r2SCAN+D3(BJ) predicts that LiRuF6 [P312, trigonal] (biaxially strained by +1% in the (11-20) plane) has a net spin moment of 0.38 μ_B/atom. r2SCAN+U gives SrMn3O4 [I-42m, tetragonal] a formation energy of -2.17 eV/atom. RPA@r2SCAN predicts that Hf2NbB6 [P6/mmm, hexagonal] has a formation energy of -0.92 eV/atom. r²SCAN gives CaTiF6 [Fm-3m, cubic] a net spin moment of 0.00 μ_B/atom. r2SCAN + SOC predicts that RbAg3Cd(CN)6 [P312] has an E_g (r2SCAN+SOC) of 2.86 eV. r²SCAN predicts that SrMn3Ge2 [P63/mmc, hexagonal] has a mean interband ε″ (800–2500 nm) of 17. r²SCAN predicts that Mg3Ir2Al7 [C2/c, monoclinic] has an avg. Bader charge (Mg) of 1.57 e, an avg. Bader charge (Ir) of -4.90 e and an avg. Bader charge (Al) of 0.72 e. GAM gives InGa3AlSb5 [R3m] (-1% biaxial strain in the (0001) plane) a frequency of the lowest Γ-point optical mode (negative values denote imaginary frequencies) of 30.11 cm^-1. G0W0@HSE06 gives Ba2BiInSe5 [Cmc21, orthorhombic] (geometry: r2SCAN-rVV10) a calculated band gap E_g of 2.22 eV. Measurements on it find a band gap of 1.4 eV. r²SCAN predicts that HfNiGe [Pnma, orthorhombic] has a theoretical density of 11.38 g/cm3, an avg. NN distance r_NN of 2.502 Å, a cell parameter a of 6.480 Å, a lattice constant b of 3.845 Å, a cell length c of 7.259 Å and an average nearest-neighbor distance at the 11-coordinate Hf site of 2.852 Å. In the lab, HfNiGe (Pnma) shows a = 6.5, b = 3.81, c = 7.29 Å (quoted from experiment, on the paper's own axes). PBEsol predicts that InSiO3 [P-31m, trigonal] has a conduction-band effective mass of 0.31 m_e. PET-MAD corrected by r2SCAN+U, by classical dynamics gives Ba2HfO4 [I4/mmm] (element: O, temperature: 1200, vacancies: 2) a base-10 logarithm of the oxygen tracer diffusivity D* (or its upper bound) at 1200 K and 2% vacancies on the O sublattice, by MD using a DFT-corrected machine-learning potential of -8.19 cm²/s, a log O-ion conductivity (or upper bound) at 1200 K with 2% O vacancies of -2.63 log₁₀ of S/cm and an Arrhenius activation energy of oxygen diffusivity with 2% of oxygen sites unoccupied from MD simulations using a DFT-corrected machine-learning potential of 1.02 eV. r2SCAN + SOC predicts that holes in GaSnF5 [C2/c] has a peak thermoelectric power factor per relaxation time at 300 K of 18 ×10¹⁰ W/(m K² s), a peak thermoelectric power factor per relaxation time at 600 K of 24 ×10¹⁰ W/(m K² s) and a peak thermoelectric power factor per relaxation time at 900 K of 26 ×10¹⁰ W/(m K² s). r²SCAN predicts that Mg2GaSn [P4/mmm, tetragonal] has a real permittivity ε′ at 633 nm of -1.9 and an absorptive part ε_2 of the complex permittivity for 633 nm light of 13. r²SCAN gives Ru3Ir [Pmm2, orthorhombic] a real permittivity ε′ at 633 nm of 8.4 and an absorptive part ε_2 of the complex permittivity for 633 nm light of 51. r2SCAN+rVV10 predicts that Cd2InBi5 [Cm] has a theoretical density of 9.46 g/cm3, an energy above the lowest-energy combination of other phases of 89 meV/atom, a cohesive energy of the solid of 2.18 eV/atom and a total density of states (TDOS) at E_F of 0.38 per eV per atom.